Calculated properties

Task: estimate the Boltzmann equation in r2SCAN+rVV10 result for KTl3Mn2Sn2Te8 in P222, No. 16 (temperature: 300) (remark: without scattering by spins).
Answer: isotropically averaged lattice contribution to the thermal conductivity at 300 K (vdW-corrected r2SCAN) 0.35 W/(m K), κ_lat along the lowest-conductivity axis (T = 300 K, BTE, r²SCAN) 0.22 W/(m K) and ratio of maximum to minimum directional lattice thermal conductivity at 300 K from the Boltzmann transport equation with the r2SCAN functional 2.60

In the lab, TlInTe2 (I4/mcm) shows a thermal conductivity of 0.5 W/(m K) (295 K).
Q: What does Boltzmann equation in r2SCAN+rVV10 give for TlSe-type thallium indium telluride (temperature: 300)?
A: The isotropically averaged lattice contribution to the thermal conductivity at 300 K (vdW-corrected r2SCAN) is 0.54 W/(m K), the κ_lat along the lowest-conductivity axis (T = 300 K, BTE, r²SCAN) is 0.31 W/(m K), the ratio of maximum to minimum directional lattice thermal conductivity at 300 K from the Boltzmann transport equation with the r2SCAN functional is 3.25, the ⟨Γ/ω⟩ (phonon BTE, r2SCAN, 300 K) is 5.87 % and the r2SCAN BTE coherent share of κ_lat at 300 K is 11.30 %.